First-principles data

- Zn-MOF-74 with Mn substituted at 2 of the six metal sites and N on the linker rings: the DFT code (rVV10) BE of PH3 68.8 kJ mol⁻¹, BE of CO2 42.3 kJ mol⁻¹, D_i 11.2 angstrom, limiting pore aperture 10 angstrom
- rock-salt HfN: PET-OMAD-S (machine-learned potential) average volume per atom 11.4 Å3/atom [measured: volume = 11.53 Å³/atom (diffraction)]
- LaCuAl3 intermetallic [I4mm]: DFT-PBEsol bulk resistivity at room temperature 13.4 uOhm cm
- cubic double perovskite Sr2AlSbO6, ion: H, by: interstitial: the learned potential PET-MAD (on structures that it relaxed and DFT didn't) ML-potential diffusion barrier for interstitial H 0.60 eV, E_m (H_i, 3D, MLIP) 0.60 eV
- sodium zinc arsenide (NaZnAs) [P4/nmm]: DFT (LDA) calculated minimum direct band gap 0.460 eV
- NaPrPb6 [P63/mmc]: DFT-r2SCAN ρ 9.84 g cm⁻³, total DOS at the Fermi energy 0.501 per eV per atom
- BaSbO2Cl [Cmcm]: DFT-HSE06 calculated direct gap E_g^dir 4.04 eV
- AuPb [P63/mmc]: isotropic Eliashberg theory in PBEsol superconducting critical temperature T_c from the isotropic Eliashberg equations 0.4 K
- PtAg intermetallic [R-3m], keeping the PtCu lattice: DFT-r2SCAN avg. NN distance r_NN 2.650 angstrom, avg. NN distance at the Ag site (12 neighbors) 2.683 angstrom
- copper tantalum oxide (Cu3Ta7O19) [P63/m]: DFT-r2SCAN average volume per atom 11.7 Å3/atom
- MgC2 [P42/mnm]: DFT-PBE calculated direct gap E_g^dir 2.96 eV
- scandium aluminum nitride (Sc3AlN4) [P-6m2]: r2SCANh calculated bandgap 2.08 eV
- 312 MAX phase Hf3SnC2: DFT-r2SCAN planar-surface α_s 46 %, Q_LSP (−ε′/ε″) at 633 nm 0.00, R(633 nm) 53 %, light transmittance τ_v of a layer of thickness 10 nm under daylight illumination 27 %, difference in reflectivity between polarization directions at a wavelength of 633 nm 13 points, intermediate-to-maximum principal plasma frequency ratio 1
- sulvanite Cu3NbSe4 [P-43m]: DFT-PBEsol average volume per atom 21.9 Å3/atom
- Rb4Br3F [Pm-3m]: DFT-PBEsol E_f -1.98 eV/atom
- zinc-blende GaAs: PBE+D3 average volume per atom 23.3 Å3/atom [measured: volume = 22.59 Å³/atom (diffraction)]